At the DFT-r2SCAN level, tetragonal BeIn$_2$S$_4$ (I$\bar{4}$) shows a volume of 22.3 A^3/atom. According to DFT-r2SCAN, rock-salt NbC (Fm-3m) (+1.6% biaxial strain in the (111) plane) has a volume of 11.5 A^3/atom. When unstrained NbC (Fm-3m) is measured, the volume is 11.16 Å³/atom (diffraction). At the DFT-r2SCAN level, trigonal Li$_3$Sc$_2$Zr$_2$S$_8$ (P$\bar{3}$m1) shows a volume of 19.0 A^3/atom. According to r²SCAN+rVV10, rhombohedral KYTe$_2$ (R$\bar{3}$m) has a volume of 35.0 A^3/atom. According to r²SCAN+rVV10, monoclinic Al(OH)F$_2$·H$_2$O (Cm) has a volume of 8.2 A^3/atom. According to DFT-r2SCAN, C15 ZrMo$_2$ (under 2.5 GPa) has a volume of 18.0 A^3/atom. Measurements on ZrMo2 (Fd-3m) at ambient pressure find a volume of 18.20 Å³/atom (diffraction). At the DFT-r2SCAN level, monoclinic EuNBr (C2/m) shows a volume of 23.6 A^3/atom. At the SevenNet-l3i5 (machine-learned potential) level, tetragonal titanium diantimonide (I4/mcm) shows a volume of 21.9 A^3/atom. When it is measured, the volume is 21.42 Å³/atom (293 K, diffraction). According to DFT-PBEsol, cubic ordered Cd$_{0.75}$Hg$_{0.25}$S (P$\bar{4}$3m) has a volume of 25.0 A^3/atom. At the DFT-r2SCAN level, tetragonal La$_2$MnAlO$_6$ (I4/mmm) shows a volume of 11.4 A^3/atom. At the DFT-PBE level, orthorhombic ThRuGa$_2$ (Cmcm) shows a volume of 19.6 A^3/atom. At the PET-OMAD-S (machine-learned potential) level, cubic Cu$_3$SbSe$_4$ (P$\bar{4}$3m) shows a volume of 20.0 A^3/atom. As measured, Cu3SbSe4 (I-42m) has a volume of 22.59 Å³/atom (diffraction). According to DFT-HSE06, monoclinic silver diphosphide (P2$_1$/c) has a volume of 19.8 A^3/atom. As measured, AgP2 (P21/c) has a volume of 18.76 Å³/atom (diffraction). At the r²SCAN+rVV10 level, tetragonal CsHgBrCl$_2$ (P4/mbm) shows a volume of 31.8 A^3/atom. At the DFT-r2SCAN level, cubic CuMnO$_3$ (Im$\bar{3}$) shows a volume of 9.1 A^3/atom. According to DFT-r2SCAN, tetragonal Li$_2$ReRuP$_2$ (P$\bar{4}$m2) has a volume of 15.5 A^3/atom.